Computed values

| Compound | Space group | System | Method | Result | experiment |
|---|---|---|---|---|---|
| La3MgNi8 | R3m | - | r2SCAN | volume 15.5 Å³/atom | - |
| SrZnCdF6 | P312 | +1% biaxial strain in the (0001) plane | r2SCAN | lowest optical phonon at the zone centre (negative if imaginary) 55.02 cm⁻¹; mean electronic relative permittivity 2.206; long-wavelength refractive index (mean over directions) 1.485; birefringence (extraordinary less ordinary index) -0.043 | - |
| In6B | P-3m1 | - | r2SCAN | density 7.01 g/cm³; cohesive energy 2.88 eV/atom; states at Fermi level 0.38 per eV per atom | - |
| ZnIn2S4 | P2/m | - | r²SCAN+rVV10 shifted to the HSE06 gap | refractive index at long wavelengths 2.42; electronic permittivity 5.84; refractive index at 589 nm 2.56; birefringence at long wavelengths 0.032; birefringence at 589 nm 0.032; onset of direct absorption at 1 per μm 2.69 eV | ZnIn2S4 (R3m): refractive index = 2.5 (single crystal, at 480 nm, interference fringes at 10 micrometre wavelength); ZnIn2S4 (phase not stated): electronic permittivity = 6 (in the basal plane, 300 K, uniaxial (non-spinel) modification, infrared) |
| Fe2Ti3V(PO4)6 | P1 | - | r²SCAN+U | energy above hull 6 meV/atom; density 3.29 g/cm³ | - |
| SrZn3Si | I4mm | - | PET-MAD-S 1.6 (machine-learned potential) | lowest optical phonon at the zone centre (negative if imaginary) 96.51 cm⁻¹ | - |
| C13H12N2O2 | P-1 | - | r²SCAN+rVV10 | energy above hull 296 meV/atom; cohesive energy 5.00 eV/atom; density 1.44 g/cm³ | - |
| AgRhS2 | R-3m | - | r2SCAN | electron Frohlich coupling 0.017; electron polaron binding 0.64 meV; electron polaron mass 0.30 m_e; hole Frohlich coupling 0.035; hole polaron binding 1.3 meV; mean longitudinal polar phonon 36 meV | - |
| La6PtGa2 | P-62m | - | r2SCAN | reflectance (450 nm) 57 %; reflectance (550 nm) 61 %; reflectance (633 nm) 61 %; reflectance (650 nm) 62 % | - |
| AgP2 | C2/m | - | r2SCAN | colour CIELAB (L*) 75; colour CIELAB (a*) 0.00; colour CIELAB (b*) -1; colour CIELAB (C*) 1 | - |
| IrSbS | Pbca | - | HSE06 | theoretical least direct gap 2.17 eV; theoretical band gap with spin-orbit coupling 2.07 eV; theoretical least direct gap with spin-orbit coupling 2.15 eV | - |
| Zr4Rh7Si6 | Im-3m | temperature: 300 | PET-MAD, anharmonic (SCPH), static frequency at 300 K, on a structure that the potential relaxed and DFT didn't | static frequency of the lowest optical mode at Γ at 300 K by SCPH in a learned potential 65 cm⁻¹ | - |